When Sc3AlO (P6_3/mmc) is calculated with MS-PBEl, the mean density of states in a window of roughly ±0.2 eV centred on E_F is 1.043 states/eV per atom.

When YRu2Zn3 (P6/mmm) is calculated with HSE06, the mean density of states in a window of roughly ±0.2 eV centred on E_F is 0.611 states/eV per atom, the Hill shear modulus is 30.42 GPa, the modulus of elasticity (Hill average) is 84.75 GPa, the stiffness matrix element C11 is 151.0 GPa, the stiffness matrix element C12 is 132.0 GPa and the stiffness matrix element C13 is 93.03 GPa.

We ran r2SCAN on Nb3Mo2Ru (P4/mmm) and found that its mean density of states in a window of roughly ±0.2 eV centred on E_F is 0.683 states/eV per atom, its direction-averaged Drude plasma frequency is 5.700 eV, its Drude ħω_p (ab-plane component) is 6.085 eV, its bare c-axis plasma frequency ω_p,c is 4.837 eV, its direction-averaged ρλ is 8.669 10⁻¹⁶ Ω m² and its (ρλ)_ab is 7.845 10⁻¹⁶ Ω m².

We ran HSE06 on Ni3Co (P63/mmc) and found that its mean density of states in a window of roughly ±0.2 eV centred on E_F is 0.390 states/eV per atom, its spin polarisation near the Fermi level is -51.57 % and its maximum site-projected spin moment is 2.303 μ_B. Experiment gives Ni3Co (alloy, Fm-3m) an ordered moment of 1.9 μB (for Co, neutron diffuse scattering).